r2SCAN predicts that Ag2CrO4 (space group Pnma) has an atomic volume of 13.7 Å3/atom. Experiment gives it a volume of 13.99 Å³/atom (diffraction).

MS2 predicts that gallium monophosphide has an atomic volume of 20.7 Å3/atom. When GaP (F-43m) is measured, the volume is 20.24 Å³/atom (diffraction).